Computed values

orthorhombic Nb₂Mn₄FeB₂ (Pmmn, No. 59) | r2SCAN meta-GGA | net magnetization: 0.0 Bohr magnetons per atom
4H-SrMnO₃ (P6₃/mmc, No. 194) | PBEsol+DMFT at 600 K, paramagnetic | maximum root-mean-square z component of the instantaneous local moment in DMFT: 3.12 Bohr magnetons | largest long-lived local moment along one axis in paramagnetic DMFT: 2.9 Bohr magnetons | paramagnetic DFT+DMFT gap: 2.2 eV; vs measured: SrMnO3 (4H hexagonal perovskite, P63/mmc): band gap = 2.5 eV (film, UV-Vis transmission)
hexagonal Ca₃S₂Se (P6̄m2, No. 187) | PET-OMat-S (machine-learned potential) | formation energy per atom: -2.0 eV atom⁻¹
MoO3 (Pm) | r2SCAN+rVV10 | density: 4.57 g/cm^3 | E_hull (compound itself excluded from the hull): 44 meV per atom | E_coh: 5.69 eV atom⁻¹; vs measured: MoO3 (orthorhombic, Pnma): density = 4.692 g/cm³, cohesive energy = 2136 kJ/mol (atomization energy at 0 K)
rocksalt BaTe (Fm3̄m, No. 225) | PBEsol on HSE06 bands+SOC | electron mobility averaged over all directions at 300 K: 55.80 cm²/Vs | μp at 300 K (isotropic average): 39.18 cm²/Vs
orthorhombic TaMo₃ (Cmmm, No. 65) | DFT-LDA | DOS near EF (about ±0.2 eV): 0.464 states/eV per atom | average Fermi velocity: 7.344 10⁵ m/s
dabco-pillared Zn₂ bis(acetylenedicarboxylate) framework | r2SCAN-D4 | Eb(CF₄): 22.0 kJ/mol | Eb(NF₃): 18.9 kJ/mol | maximum cavity diameter: 6.78 Å | limiting pore diameter: 5.8 Å
antiperovskite K₃OI, at 2 GPa | DFT (PBEsol) (remark: without LO-TO splitting) | highest-frequency Γ mode without LO–TO splitting: 258 cm⁻¹